Computed values

Within r2SCAN, monoclinic MoRbCsO$_4$ (P2$_1$/m, no. 11) is found to have an energy above hull of 26 meV/atom, a cohesive energy of 4.89 eV/atom and a density of 4.17 g/cm³.
orthorhombic Na$_2$S$_5$ (Pba2, no. 32) was studied in r2SCAN, where its electron mass (along b) equals 0.45 m_e, its electron mass (along a) equals 0.86 m_e and its electron mass (along c) equals 3.2 m_e.
orthorhombic BiLa$_4$O$_4$I (Cmmm, no. 65) (temperature: 300) was studied in r2SCAN, where its lattice thermal conductivity in its best direction at 300 K by the Boltzmann equation in r2SCAN equals 5.32 W/(m K), its mean lattice thermal conductivity with one isotope of each element at 300 K by the Boltzmann equation in r2SCAN equals 4.17 W/(m K), its share of the heat-carrying phonons' scattering that is by four-phonon collisions at 300 K by the Boltzmann equation in r2SCAN equals 12.0 %, its free path beyond which half of the heat is carried at 300 K by the Boltzmann equation in r2SCAN equals 20.5 nm, its lattice thermal conductivity along a at 300 K by the Boltzmann equation in r2SCAN equals 5.32 W/(m K) and its lattice thermal conductivity along b at 300 K by the Boltzmann equation in r2SCAN equals 2.40 W/(m K).
Ir2TiSi (Cmcm) was studied in r2SCAN, where its net moment equals 0.00 μB per atom.
tetragonal ZnRh$_4$Sc$_5$ (P4/mmm, no. 123) was studied in r2SCAN, where its mean Bader basin volume (Sc) equals 10.5 Å³, its mean Bader basin volume (Rh) equals 23.6 Å³ and its mean Bader basin volume (Zn) equals 22.4 Å³.
Na on the Ti site in B11 AuTi (P4/nmm, no. 129) (12.5% Na) was studied in PBEsol, where its density of states within about 0.4 eV of the Fermi level equals 0.857 states/eV per atom.
Within LDA, iseite (Mo$_3$Mn$_2$O$_8$) is found to have a volume of 10.7 Å³ per atom. Experimentally, it has a volume of 11.48 Å³/atom (293 K, diffraction).
Within r2SCAN, cubic ZnIrTiSc (F-43m, no. 216) is found to have an elastic constant (C11) of 201 GPa, an elastic constant (C12) of 121 GPa and an elastic constant (C44) of 53.9 GPa.
Within r2SCAN, tetragonal AuCoZr$_4$ (P4/mcc, no. 124) is found to have an interband ε2 (0.5 eV) of 138, an interband ε2 (0.75 eV) of 78, an interband ε2 (1 eV) of 52, an interband ε2 (1.25 eV) of 42, an interband ε2 (1.5 eV) of 30 and an interband ε2 (2 eV) of 17.
Within r2SCAN, tetragonal Zn$_3$PtLa$_4$ (P4/mmm, no. 123) is found to have a permittivity at 633 nm (ε1) of -4.6 and a permittivity at 633 nm (ε2) of 21.
Within r²SCAN+rVV10 with HSE06 band edges, hexagonal tungsten disulfide (0001) with a monoclinic ScAl$_3$N$_4$(010) [wurtzite (11-20)] overlayer is found to have a valence offset (film less substrate) of -0.73 eV and a conduction offset (film less substrate) of 2.80 eV.
rhombohedral ZrS$_2$ (R-3m, no. 166) was studied in r²SCAN+rVV10 shifted to the HSE06 gap, where its calculated onset above band gap equals 0.95 eV, its onset of direct absorption at 10 per μm equals 2.67 eV, its direct absorption at 589 nm equals 0.00 per μm and its efficiency of an ideal solar cell 0.5 μm thick by direct absorption equals 6.7 %.
Within r2SCAN, GaZr3N2 (P63/mmc) is found to have a mean Bader charge (Ga) of -1.13 e, a mean Bader charge (Zr) of 1.68 e and a mean Bader charge (N) of -1.95 e.
Within PBEsol+U, tetragonal ErPS$_4$ (I4$_1$/amd, no. 141) is found to have a largest spin moment on one atom of 2.949 μB.
Fm-3m Cu(110) on C2/c Nb2O5(100) was studied in r²SCAN+rVV10 (remark: this method failed a lab check: work of separation), where its work of separation equals 1.04 J/m².
Nb2Co2Ir (P4/mbm) was studied in r²SCAN with spin–orbit coupling, where its orbital moments (spins along c, Nb) equals -0.004 μB, its orbital moments (spins along a, Nb) equals 0.001 μB and its orbital moments (spins along a, Co) equals 0.045 μB.
orthorhombic CoCu$_3$O$_6$ (Cmmm, no. 65) was studied in r²SCAN+U, where its unscreened plasma energy of free electrons equals 2.17 eV, its least unscreened plasma energy over polarisations equals 1.56 eV, its interband onset equals 0.32 eV, its sunlight absorbed by an opaque piece equals 56 %, its daylight through a 10 nm film equals 31 % and its width of hyperbolic range equals 0.17 eV.
trigonal Hf$_2$CN$_4$ (P-3m1, no. 164) was studied in GW (G0W0 from r²SCAN), where its calculated band gap equals 3.75 eV.
monoclinic Ta$_3$Cu$_5$O$_{10}$ (C2/m, no. 12) was studied in r²SCAN+U, where its net moment equals 0.00 μB per atom.
monoclinic KCsGeTeS$_2$ (C2/m, no. 12) was studied in r²SCAN+rVV10, where its quadrupole coupling size (K) equals 1.64 MHz, its highest NQR line (K) equals 0.871 MHz, its field gradient Vzz (Ge) equals -8.28 ×10²¹ V/m², its field gradient's asymmetry (Ge) equals 0.86, its quadrupole coupling size (Ge) equals 39.2 MHz and its highest NQR line (Ge) equals 6.13 MHz.
trigonal Mg$_3$HgS$_3$Te (P3m1, no. 156) was studied in PBEsol, where its energy of formation equals -0.92 eV per atom.
An atomically thin sheet of monoclinic VTe$_2$ (2 layers) was studied in r²SCAN+D3(BJ) (remark: doubtful), where its cleavage energy equals 0.53 J/m².
Within r2SCAN, orthorhombic InSrGe (Pnma, no. 62) is found to have a permittivity at 633 nm (ε1) of 7.2 and a permittivity at 633 nm (ε2) of 21.
tetragonal CuFrBr$_3$ (I4/mmm, no. 139) was studied in HSE06, where its calculated least direct gap equals 0.49 eV, its calculated band gap with spin-orbit coupling equals 0.46 eV and its calculated least direct gap with spin-orbit coupling equals 0.50 eV.